First-principles data

DFT-HSE06 run on CuIn5S8 [C2] finished: calculated least direct gap = 1.45 eV, calculated band gap with spin-orbit coupling = 1.44 eV; vs experiment: CuIn5S8 (alloy, Fd-3m): smallest direct gap 1.62 eV (300 K, photoresponse edge of a surface barrier), band gap 1.35 eV (0 K, intrinsic resistivity and Hall effect)
r²SCAN+rVV10 run on HgO [P3221] finished: field gradient Vzz (O) = -11.7 ×10²¹ V/m², field gradient's asymmetry (O) = 0.43, quadrupole coupling size (O) = 7.25 MHz, highest NQR line (O) = 2.10 MHz